Crystal	Space group	System	Functional	Cell volume per atom [Å^3/atom]	measured
Pt2 S2 Se4 Sn1	Cm	-	optB88-vdW	23	-
Cd1 Hg2 Mg1 Te4	I-42m	-	r2SCAN+rVV10	34	-
At1 Fr4 O5	I4	-	r2SCAN+rVV10	25	-
Bi2 F2 O9 Rb2 Se3	Cm	-	DFT-r2SCAN	17	volume 16.72 Å³/atom (293 K, diffraction)
Cr1 Fe1 Rh2	Pmmm	-	DFT-r2SCAN	13	-
Cu2 In2 Ni1 Pd1 Zr2	P-4m2	-	OFR2	16	-
Fe2 Ga1 O6 Rb3	P222_1	-	DFT-r2SCAN	17	-
DyNbO4	C2/c	-	DFT-r2SCAN	12	-
S3 Se3 Th1 Zr2	P31m	-	r2SCAN+rVV10	26	-
Rh10 Sc1 Zr1	C2/m	ε_[100] = -0.75%, uniaxial	PET-OMAD-S (machine-learned potential)	14	-
CsHoZnTe3	Cmcm	-	DFT (LDA)	33	volume 35.31 Å³/atom (153 K, diffraction)
Al1 Pd3 Si4 Sr2	P-4m2	-	DFT-r2SCAN	19	-